crystal  space group  case  functional  lattice thermal conductivity along c at 300 K by the Boltzmann equation in r2SCAN [W/(m K)]  measured
NaBiTe2  Fd-3m  temperature: 300  r2SCAN+rVV10  1.19  NaBiTe2 (alloy, Fm-3m): thermal conductivity = 0.64 W/(m K) (300 K)
rhombohedral Se$_{2}$SrTl$_{2}$  R$\bar{3}$m, rhombohedral  temperature: 300  r2SCAN+rVV10  0.98  -